Task: estimate the PET-OMAD-S (machine-learned potential) result for La6Al2CO (No. 225).
Answer: volume 26.3 Å³ per atom

Task: estimate the r²SCAN result for Nd2Re3Si5 (No. 128).
Answer: volume 17.3 Å³ per atom
Experimentally, it has a volume of 17.10 Å³/atom (diffraction).

Q: What does HSE give for TiWAl (No. 194)?
A: The computed band gap is 0.00 eV.

Task: estimate the HSE result for the (100) surface of LaNi2BiAs (P4/nmm) (4.4 Å film).
Answer: computed band gap 0.00 eV

Task: estimate the HSE06 + spin-orbit coupling result for n-type conduction in SrS3 (No. 41).
Answer: Seebeck coefficient at 300 K (doping 1e+18 per cm³) -554 μV/K, Seebeck coefficient at 300 K (doping 1e+19 per cm³) -360 μV/K, Seebeck coefficient at 300 K (doping 1e+20 per cm³) -189 μV/K and Seebeck coefficient at 300 K (doping 1e+21 per cm³) -64 μV/K

Task: estimate the r2SCAN+rVV10 result for Cs2PtI2Br4 (No. 139).
Answer: electrons per atom (filled shells, Br 4p) 5.4 and band centre from the valence band top (filled shells, Br 4p) -2.02 eV

Task: estimate the r2SCAN + spin-orbit coupling result for hole-type charge carriers in antiperovskite Sr3SbN (remark: The undoped crystal's own electrons and holes change the coefficient by 10 μV/K or more up to 10¹⁸ per cm³ at 600 K and up to 10¹⁹ at 900 K, and the second set's often at heavier doping and lower temperature too. Those values, of which some even have their sign reversed, hang on the gap, and on giving electrons and holes the same relaxation time. r2SCAN usually makes a gap too narrow. HSE06 gives these bands a gap of 0.86 eV).
Answer: Seebeck coefficient at 900 K (doping 1e+18 per cm³) -18 μV/K, Seebeck coefficient at 900 K (doping 1e+19 per cm³) 323 μV/K, Seebeck coefficient at 900 K (doping 1e+20 per cm³) 243 μV/K and Seebeck coefficient at 900 K (doping 1e+21 per cm³) 115 μV/K

Q: What does r2SCAN + spin-orbit coupling give for BaSrNBr (No. 160)?
A: The valence spin splitting is 48 meV and the conduction spin splitting is 0.00 meV.

Q: What does r²SCAN give for CdAlSbS (No. 29)?
A: The density is 4.50 g/cm³, the energy above competing phases is 30 meV/atom and the cohesive energy is 3.11 eV/atom.

Task: estimate the GGA-PBEsol result for HfZrN2 (No. 166).
Answer: density 10.65 g/cm³, energy above competing phases 28 meV/atom and states at Fermi level 0.31 per eV per atom

Q: What does r²SCAN give for FeSn2 (No. 70)?
A: The states at the Fermi level per eV per atom of its element (Fe 3d) is 0.50, the states at the Fermi level per eV per atom of its element (Sn 5s) is 0.064 and the states at the Fermi level per eV per atom of its element (Sn 5p) is 0.25.

Q: What does r²SCAN give for Sr2As2S5 (Pca21)?
A: The energy above hull is 0.0 meV/atom, the cohesive energy is 3.89 eV/atom and the density is 3.61 g/cm³.

Q: What does r2SCAN with HSE06 band edges give for a vacancy on the O sublattice in PbTi2O6 (No. 12) (site 4i at 0.35 0 0.89) (remark: further charges may be stable)?
A: The transition level above valence band (+2/+1) is 2.19 eV, the transition level below conduction band (+2/+1) is 0.04 eV and the transition level below conduction band (+1/0) is 0.01 eV.

Q: What does r²SCAN give for Ca2LaTaO6 (No. 7)?
A: The rms displacement at 298 K (Ca, a) is 0.084 Å, the rms displacement at 298 K (Ca, b) is 0.078 Å, the rms displacement at 298 K (Ca, c) is 0.091 Å, the rms displacement at 298 K (La, a) is 0.082 Å, the rms displacement at 298 K (La, b) is 0.077 Å and the rms displacement at 298 K (La, c) is 0.082 Å.

Task: estimate the r²SCAN result for Cu6Zn8Ga (R-3).
Answer: field gradient Vzz (Cu) -1.41 ×10²¹ V/m², field gradient's asymmetry (Cu) 0.22, quadrupole coupling size (Cu) 7.49 MHz, highest NQR line (Cu) 3.78 MHz, field gradient Vzz (Ga) 12.8 ×10²¹ V/m² and field gradient's asymmetry (Ga) 0.00

Q: What does HSE give for Ni2Ga2Pb (No. 164)?
A: The elastic constant C33 is 223.1 GPa, the elastic constant C44 is 40.40 GPa, the Poisson's ratio (Hill average) is 0.366, the longitudinal speed of sound in a polycrystal is 3.921 km/s, the transverse speed of sound in a polycrystal is 1.802 km/s and the elastic Debye temperature is 239.4 K.

Task: estimate the r²SCAN result for Au7P10I (No. 162).
Answer: r2SCAN gap without the coupling 0.68 eV

Q: What does r²SCAN give for Sr2IrZn3 (No. 69)?
A: The permittivity at 633 nm (ε1) is -2.0 and the permittivity at 633 nm (ε2) is 9.5.

Q: What does r²SCAN give for V4ZnSi3 (No. 140)?
A: The formation energy is -0.46 eV per atom.

Q: What does r²SCAN give for ErRhSn (P-62m)?
A: The colour CIELAB (L*) is 74, the colour CIELAB (a*) is -3, the colour CIELAB (b*) is 0.00 and the colour CIELAB (C*) is 3.

Task: estimate the r2SCAN+rVV10 result for GeTe2 (No. 15) (remark: elastically unstable).
Answer: elastic constant (C44) 3.0 GPa, elastic constant (C55) 19.3 GPa, elastic constant (C66) 10.3 GPa, elastic constant (C15) -10.9 GPa, elastic constant (C25) 4.8 GPa and elastic constant (C35) -16.2 GPa

Q: What does GGA-PBEsol give for Si7C5 (P31m)?
A: The static dielectric constant is 12.5.

Q: What does HISS give for Er substituting for Nb in NbO (Pm-3m) (1 in 12)?
A: The net spin moment of the cell is 2.506 μB and the largest spin moment on one atom is 2.569 μB.

Task: estimate the r²SCAN result for the (100) surface of Hf4MoGe3 (I4/mcm) (10.4 Å film).
Answer: surface energy 2.14 J/m²